First-principles data

1. In2CuAgS4 [I-42m], n-type conduction: HSE06 + SOC thermoelectric power (TEP) at 600 K with doping of 1e+18 per cubic centimetre -345 uV/K, thermoelectric power (TEP) at 600 K with doping of 1e+19 per cubic centimetre -164 uV/K, thermoelectric power (TEP) at 600 K with doping of 1e+20 per cubic centimetre -53 uV/K
2. Y6Sb5Se [C2/m]: r2SCAN+rVV10 average atomic basin volume of yttrium from Bader analysis 16.7 Å3, average atomic basin volume of antimony from Bader analysis 41.6 Å3, average atomic basin volume of selenium from Bader analysis 34.8 Å3
3. U2Cs5S4AtCl8 [Immm]: r2SCAN+rVV10 E_above_hull 0.0 meV atom⁻¹, crystallographic density Dx 4.31 g/cm^3, energy of formation including the spin-orbit interaction -1.971 eV atom⁻¹
4. AlInMgTe4 [I-4], missing Mg atom: r2SCAN+rVV10 with HSE06 band edges (remark: further charges may be stable) (+/0) thermodynamic transition level above the valence band edge 0.38 eV, (+/0) thermodynamic transition level below the conduction band edge 1.80 eV, (-/2-) thermodynamic transition level above the valence band edge 1.09 eV, (-/2-) thermodynamic transition level below the conduction band edge 1.09 eV
5. CdCa2TeO6 [P2_1/c]: DFT-r2SCAN me* along b 0.41 m₀, me* (27° from [101]) 0.45 m₀, me* (9° from [10−1]) 0.48 m₀
6. Al4Pt4Ba [P4/nmm]: DFT-r2SCAN compression modulus 63 GPa
7. Pt2TaSe3 [P2_1/m]: r2SCAN+rVV10 DOS(EF) (with SOC) 0.37 per eV per atom
8. Ga3Ni4Si [R3]: DFT-r2SCAN formation enthalpy -0.43 eV atom⁻¹
9. CuNiWTi [P4mm], Zr dopant on a Ti site, 12.5% Zr: DFT-r2SCAN DOS within ~0.4 eV of EF 0.762 states/eV per atom, spin polarization near EF 8.43 %, total magnetic moment per cell 5.302 μB, largest local magnetic moment (spin contribution) 0.593 μB
10. Al2SeS2 [C2/m]: r2SCAN+rVV10 electron effective mass m* (in-plane) 0.61 m₀, density-of-states mass of conduction electrons 0.99 m₀, effective density of states at the conduction band edge at 300 K 2.5e+19 cm^-3, energy separation between the two lowest conduction bands 0.33 eV, hole eff. mass 0.69 m₀, intralayer hole effective mass 0.46 m₀
11. Ga2TlKCl8 [R-3]: r2SCAN+rVV10 ab-plane effective electron mass 0.81 m₀, c-axis electron effective mass 2.2 m₀
12. AgCuSr2 [Amm2]: DFT-r2SCAN Cu–Ag nearest-neighbor distance 2.69 Å, Sr–Ag nearest-neighbor distance 3.24 Å, Sr–Cu nearest-neighbor distance 3.24 Å
13. AuAgHf6 [P4/mmm]: DFT-r2SCAN net magnetization 0.00 Bohr magnetons per atom
14. Sr7Ge6 [Pnma]: DFT-r2SCAN μ0M 0.019 T, spin polarization at EF -25 %
15. C19H13BrO3S [P-1], missing H atom, site 2i at 0.44 0.95 0.29, in equilibrium with the phases into which the crystal would decompose: r2SCAN+rVV10 with HSE06 band edges (remark: further charges may be stable) defect formation energy at mid-gap 1.14 eV
16. W3Si4 [I4/mmm]: DFT-PBEsol cell volume per atom 13.7 Å³ per atom
17. NiY2Si3 [P6/mmm]: DFT-r2SCAN mean imaginary dielectric constant ε₂ due to interband transitions at wavelengths of 800 to 2500 nm 16
18. NiTe [R-3m]: r2SCAN+rVV10 cell volume per atom 19.8 Å³ per atom; vs observed: NiTe (P63/mmc): volume 18.15 Å³/atom (diffraction)
19. Ag4CoS3 [Pc]: r2SCAN+rVV10 cell volume per atom 17.9 Å³ per atom
20. IrLi2NaCl8 [P-1]: DFT-HSE06 magnitude of the largest Ir magnetic moment within atomic spheres 0.95 μB, magnitude of the largest Cl magnetic moment within atomic spheres 0.14 μB
21. 211 MAX phase AlV2C, Mg dopant on a vanadium site, 1 in 16: r2SCAN+rVV10 DOS within ~0.4 eV of EF 0.502 states/eV per atom
22. SnGaTe [R-3m]: DFT-HSE06 calculated band-gap energy 0.00 eV
23. Pd4Ti3Sb4 [I-42m]: DFT-r2SCAN total (electronic + ionic) dielectric constant 24.0
24. PtHfSr2O6 [Fm-3m], at 2.5 GPa: HSE06+BSE R(589 nm) 15.26 %, n at 589 nm 2.282
25. IrFe4Hf [F-43m]: DFT-r2SCAN intensity reflection coefficient at 450 nm 54 %, intensity reflection coefficient at 550 nm 60 %, intensity reflection coefficient at 633 nm 63 %, intensity reflection coefficient at 650 nm 63 %
26. Cd2Na13 [P-1]: r2SCAN+rVV10 calculated band-gap energy 0.00 eV
27. La2ScPd4Ga3 [P-4m2]: DFT-r2SCAN La 5d projected DOS at the Fermi level (states/eV per La atom) 0.89, La 4f projected DOS at the Fermi level (states/eV per La atom) 0.095, Sc 3d projected DOS at the Fermi level (states/eV per Sc atom) 0.84, Pd 4d projected DOS at the Fermi level (states/eV per Pd atom) 0.27, Ga 4s projected DOS at the Fermi level (states/eV per Ga atom) 0.046, Ga 4p projected DOS at the Fermi level (states/eV per Ga atom) 0.65
28. Zn2Si2P3Sb [C2]: DFT-HSE06 Sb-site bond length averaged over the 4 nearest neighbours 2.557 Å
29. GaIr4Y4 [C2/m]: DFT-r2SCAN Ga 4p PDOS per atom integrated over occupied states 2.2, gallium 4p band centre (filled states only, Fermi level at zero) -3.50 eV
30. Fe4CoPd2Ni [P4mm]: DFT-PBEsol compression modulus 204 GPa
31. WSr2K3O6 [P-1]: r2SCAN+U me* (4° from [01−1]) 0.81 m₀, conduction-band effective mass 4° off the bc-plane normal 1.6 m₀, conduction-band effective mass along the [011] axis 2.2 m₀
32. MgSiN2(010) covered by ZrB12(100), coincidence cell 2: r2SCAN+rVV10 (remark: this method failed a lab check: work of separation) work of separation W_sep 3.57 J/m^2